compound; space group; case; method; remark; result; measured
Cs2Cu3SnF12; P21/c, no. 14; -; r2SCAN+U; -; "energy above hull 0.0 meV/atom; density 4.53 g/cm³; formation energy with spin-orbit coupling -2.454 eV/atom"; -
CuInSn; P42/mmc, no. 131; -; DFT-HSE06; -; lowest optical phonon at the zone centre (negative if imaginary) 62.76 cm⁻¹; -
Cmcm YSi(001) on R-3m CdCN2(01-12); -; -; r2SCAN+rVV10; -; "shortest distance across 2.28 Å; interface dipole -0.42 eV"; -
Cu2ZnCdGa2S6; P1; -; evGW0@PBEsol; -; computed band gap 1.30 eV; -
Co3Te8; R-3, no. 148; (10-10) face; RPBE; on (10−10), next to Co; "barrier to splitting gaseous H2 in RPBE 0.763 eV; transition-state energy for splitting H2 in RPBE 0.76 eV; energy of H2's fragments side by side in RPBE 0.73 eV"; -
a-Se0.52Sb0.31As0.12Te0.05; -; -; r2SCAN+rVV10; a learned potential made the glass; "electronic dielectric constant 10.8; static dielectric constant 25.7"; -
sapphire (alumina); -; magnesium-copper pair (Mg(Al)–Cu(i)); DFT-HSE06; Mg_Al–Cu_i can rearrange into a lower defect; "binding energy (positive if they attract) (Fermi level at mid-gap) 0.66 eV; binding energy (positive if they attract) (between neutral defects) 7.68 eV"; -
LiEu3SiO4Cl3; Pmna, no. 53; -; DFT-HSE06; -; computed band gap 2.81 eV; -
La4GeAsI2; P2/m, no. 10; -; r2SCAN+rVV10; -; formation energy -1.48 eV/atom; -
KScS2; R-3m, no. 166; -; DFT-HSE06; -; formation energy -1.97 eV/atom; -
La2Ni3IrP4; P-4m2, no. 115; -; DFT-r2SCAN; -; "plasma frequency 3.11 eV; rms Fermi velocity 4.71 ×10⁵ m/s; resistivity times mean free path 26.1 ×10⁻¹⁶ Ω m²; lowest plasma frequency 2.72 eV; highest plasma frequency 3.29 eV; resistivity times mean free path along best axis 22.6 ×10⁻¹⁶ Ω m²"; -
Pr2MgFeO6; C2/m, no. 12; -; DFT-r2SCAN; -; "shear modulus 70 GPa; Young's modulus 182 GPa"; -
Sr6Sn2ON; Fm-3m, no. 225; -; r2SCAN+rVV10; -; "reflectance (450 nm) 30 %; reflectance (550 nm) 29 %; reflectance (633 nm) 25 %; reflectance (650 nm) 24 %"; -
delta-potassium hexafluoroaluminate; -; started as Immm; evGW0@r2SCAN; doubtful: differences from other cells or methods may come from unequal k-meshes, smearings or other settings; computed smallest direct gap 11.10 eV; -
ordered MnSe0.5Te0.5; P3m1, no. 156; -; PBEsol+DMFT; not the ground state; computed band gap 1.97 eV; MnSe0.5Te0.5 (alloy, P63mc): band gap 2.7 eV (film, UV-visible optical transmission)
Nb3VAu2; P-1, no. 2; -; DFT-PBEsol; -; volume 16.5 Å³/atom; -
Fe2InSi; P4/mmm, no. 123; spins ferromagnetic; DFT-HSE06; -; computed band gap 0.00 eV; -
BaAl2Si2; Cmcm, no. 63; -; DFT-r2SCAN; -; mean interband ε2 from 800 to 2500 nm 6.6; -
ordered Hf0.5Zr0.5Ag2; P4/mmm, no. 123; -; DFT-r2SCAN; elastically unstable; density 10.4 g/cm³; -
Ir2Au; I4/mmm, no. 139; -; PET-OMAD-S (machine-learned potential); -; formation energy 0.20 eV/atom; -
Ba3GaN3; P63/m, no. 176; -; DFT-r2SCAN; -; formation energy -0.70 eV/atom; -
KBiCu2Cl6; R-3, no. 148; -; DFT-HSE06; -; "computed least direct gap 3.53 eV; computed band gap with spin-orbit coupling 2.55 eV; computed least direct gap with spin-orbit coupling 2.61 eV"; -
double perovskite Sr2DySbO6; -; -; DFT-r2SCAN; -; elastic constant (C46) 5.8 GPa; -
LaYbH2O4; Pm, no. 6; -; DFT-HSE06; -; volume 11.7 Å³/atom; -
SrAg2SiF8; P2/m, no. 10; -; DFT-r2SCAN; -; "mean Bader charge (Ag) 0.80 e; mean Bader charge (Sr) 1.75 e; mean Bader charge (Si) 3.41 e; mean Bader charge (F) -0.84 e"; -
krypton; Im-3m, no. 229; at 2 GPa; optB86b-vdW; doubtful; hole mass (harmonic mean over directions) 1.320 m_e; -
BaSr3Sb2O; I4mm, no. 107; -; r2SCAN+rVV10 and r2SCAN; signs depend on the cell's orientation; "piezoelectric stress coefficient (e15) 0.12 C/m²; piezoelectric stress coefficient (e31) 0.13 C/m²; piezoelectric stress coefficient (e33) -1.00 C/m²"; -
C12H32N2O20P4Sn6; P-1, no. 2; -; r2SCAN+rVV10; -; "nearest neighbours (H–O) 0.98 Å; nearest neighbours (N–H) 1.04 Å; nearest neighbours (H–C) 1.09 Å; nearest neighbours (P–O) 1.51 Å; nearest neighbours (Sn–O) 2.07 Å"; -
Ca2Ir4ZnSi3; P-4m2; -; DFT-r2SCAN; -; computed band gap 0.00 eV; -
Rb3H3P2O8; C2/m, no. 12; -; DFT-r2SCAN; has imaginary modes; "most imaginary phonon frequency -874 cm-1; highest phonon frequency 1508 cm-1; highest longitudinal phonon frequency at gamma 1508 cm-1"; -
monolayer GaSe on NiSi2(111); -; -; r2SCAN+rVV10 with HSE06 band edges; this method failed a lab check: a barrier's change between two contacts, against spectra; "electron barrier 1.192 eV; hole barrier 1.796 eV"; -
Li2BeI4; I-42m, no. 121; -; r2SCAN+rVV10 shifted to the HSE06 gap; -; "refractive index at long wavelengths 1.87; electronic permittivity 3.51; refractive index at 589 nm 1.92; birefringence at long wavelengths 0.015; birefringence at 589 nm 0.015; Abbe number 28"; -